{"compound": "AgTe2Se3", "space_group": "Immm", "method": "r2SCAN+rVV10", "reflectance trough wavelength [nm]": 690, "reflectivity at the dip wavelength [%]": 70}
{"compound": "Ca3Ag2Sn2P4", "space_group": "P-3m1", "method": "r2SCAN+rVV10", "C11 [GPa]": 114, "C12 [GPa]": 61.1, "C13 [GPa]": 20.0, "C33 [GPa]": 62.0, "C44 [GPa]": 13.2, "C14 [GPa]": -0.7}
{"compound": "CN6O", "space_group": "Pnma", "method": "PET-MAD-S 1.6+D3(BJ) (machine-learned potential)", "cell volume per atom [Å³ per atom]": 13.3, "lab value": "volume 13.58 Å³/atom (150 K, diffraction)"}
{"compound": "tetragonal perovskite BaTiO3", "system": "P_O, Wyckoff site 1b, x = 0.5, y = 0.5, z = 0.04", "method": "DD-RSH-CAM", "remark": "further charges may be stable; By its imaginary polar vibration the perfect crystal would distort at 0 K, and these numbers are for the undistorted form", "E(3+/-) - E_VBM [eV]": 3.16, "E_CBM - E(3+/-) [eV]": 1.18}